First-principles data

CH7P7O4 (space group Pc), +2% (100) biaxial strain, out-of-plane dimension fixed / r2SCAN+D3(BJ) / calculated direct gap Eg,dir 1.562 eV
zinc-blende BP (space group F-43m), under biaxial strain of -1% in the (110) plane / GGA-PBEsol / calculated direct gap Eg,dir 3.272 eV; vs expt.: BP (F-43m): smallest direct gap = 4.25 eV (film, photo- and electroreflectance)
HgCd3S2Se2 (space group R3m) / BLYP (remark: doubtful: the gap is so narrow that the bands may be crossed or inverted) / calculated direct gap Eg,dir 0.060 eV
MgZn2In2Se6 (space group P1), -2% biaxial strain in the (100) plane / GLLB-SC / calculated direct gap Eg,dir 2.082 eV